Calculated properties

With r²SCAN, we obtain for HfCrCuS4 (Cm) a highest spin moment in any atom-centred sphere of 2.73 Bohr magnetons.
With AM05, we obtain for D03 AlCu3 a lowest optical phonon frequency at Γ (imaginary shown as negative) of 163.7 cm^-1.
With r²SCAN, we obtain for V2Hg2O7 (Pnma) an energy above the ground-state hull of 0.0 meV/atom, an atomization energy per atom of 4.50 eV per atom, a density of 7.26 g cm⁻³ and a formation energy with SOC of -1.756 eV per atom.
Calculations on magnesium orthoborate (Pnnm) with PBEsol yield a static k value of 7.5. When it is measured, the static permittivity is 7.2 (powder, microwave dielectric measurement).
With r²SCAN, we obtain for ZnHgO2 (I-42d) (remark: has imaginary modes; may be too low, without LO-TO splitting) a high-frequency edge of the phonon DOS of 533 cm^-1.
With r²SCAN+SOC, we obtain for Fe2Nb2Sc2SiGe3 (Cm) (+1.5% biaxial strain in the (100) plane) a density of states within about 0.2 eV of the Fermi energy of 0.659 states/eV per atom.
With r²SCAN, we obtain for HfCuTlS3 (011) (Cmcm) (top layer Cu, then S, from the bulk band edges) a surface ionisation energy of 5.16 eV.
With r²SCAN+rVV10 and r²SCAN, we obtain for CdHg2MgTe4 (I-42m) a frequency of the strongest IR mode of 248 cm^-1, an IR intensity of the most intense mode of 360 km/mol, a total infrared intensity of 1334 km/mol and a highest polar LO phonon frequency of 260 cm^-1.
Calculations on Zn3Ag4 (P6/mmm) with r²SCAN yield an absorptive part of the interband relative permittivity at 0.5 eV of 43, an absorptive part of the interband relative permittivity at 0.75 eV of 17, an absorptive part of the interband relative permittivity at 1 eV of 14, an absorptive part of the interband relative permittivity at 1.25 eV of 15, an absorptive part of the interband relative permittivity at 1.5 eV of 14 and an absorptive part of the interband relative permittivity at 2 eV of 20.
Calculations on D019 SnNi3 (10-10) (top layer NiSn, then 2 Ni) with r²SCAN yield an E_vac − E_F of 4.50 eV.
With isotropic Eliashberg theory in r²SCAN, we obtain for NbZr4N2 (I4/mmm) (spin-orbit: if heavy) a r2SCAN superconducting transition temperature from isotropic Eliashberg theory including any spin-orbit correction of 11.4 K.
With r²SCAN, we obtain for chalcocyanite (copper sulfate) (remark: not the ground state) a lattice constant a of 8.401 angstrom, a length of lattice vector b of 6.647 angstrom and a c of 4.863 angstrom. Experimentally, it has a = 8.396, b = 6.676, c = 4.827 Å (100 K, diffraction, on the paper's own axes).
Calculations on Chevrel-phase Mo3S4 with AM05 (remark: doubtful: it includes the strain energy of another functional's geometry) yield a formation enthalpy of -0.76 eV per atom.
With r²SCAN+rVV10, we obtain for SnCrSe4 (C2/m) a magnetic moment of 0.00 μ_B/atom.
Calculations on Al45V7 (001) (C2/m) (top layer 2 Al, then 3 Al) with r²SCAN yield an E_vac − E_F of 4.25 eV.
Calculations on CdHg2STe2 (I-4m2) with vdW-DF2 yield a formation enthalpy of -0.28 eV per atom.
Calculations on Sc5GeTe5 (C2/m) with r²SCAN+rVV10 yield a volume of 26.2 Å³/atom.
With r²SCAN+rVV10, we obtain for Bi2Sn3Sb6 (R-3m) an abs. cross section per particle volume (small sphere in water, 400–700 nm) of 6.1 μm²/μm³ and an abs. cross section per particle volume (small sphere in water, 700–1350 nm) of 1.5 μm²/μm³.
Calculations on AlAgLi2 (F-43m) with r²SCAN yield a Drude plasma energy of 7.8 eV, a root-mean-square Fermi velocity of 1.08 ×10⁶ m/s, a density of states at the Fermi level for both spins of 0.31 per eV per atom, a λ of 0.37, a transport EPC parameter of 0.37 and an energy below which phonons contribute 50% of the transport coupling constant λ_tr of 21 meV.
Calculations on AlInAs2 (01-18) (R3m) (top layer InAlAs, then As, from the bulk band edges) with HSE06 yield a surface ionisation energy of 5.23 eV.
Calculations on Ir5Mg2SiB2 (P4/mbm) with HSE06+SOC yield a ratio of a-axis electrical conductivity to relaxation time at 300 K without doping of 200 ×10¹⁸ per Ω m s, a ratio of a-axis electrical conductivity to relaxation time at 600 K without doping of 200 ×10¹⁸ per Ω m s, a ratio of a-axis electrical conductivity to relaxation time at 900 K without doping of 200 ×10¹⁸ per Ω m s, an undoped electrical conductivity over relaxation time along the c axis at 300 K of 470 ×10¹⁸ per Ω m s, an undoped electrical conductivity over relaxation time along the c axis at 600 K of 470 ×10¹⁸ per Ω m s and an undoped electrical conductivity over relaxation time along the c axis at 900 K of 460 ×10¹⁸ per Ω m s.
With r²SCAN, we obtain for hexagonal barium titanate (10-12) (top layer 2 O, then half a layer of Ba4O4, Ti and O) a perpendicular relaxation of the outermost oxygen atoms away from the slab's central plane of -0.07 angstrom.
Calculations on Ti2AgGa (P4/mmm) with r²SCAN yield a per-atom electron population of the occupied Ga(4p) states of 2.5 and an E_F-referenced center of mass of the occupied Ga 4p partial DOS of -3.34 eV.
Calculations on Co2LaBC (I4mm) with PBEsol yield a density of 7.556 g cm⁻³, a mean nearest-neighbour distance of 2.135 angstrom, a lattice constant a of 3.430 angstrom, a c of 10.45 angstrom and an average nearest-neighbor distance around La (CN = 22) of 3.156 angstrom.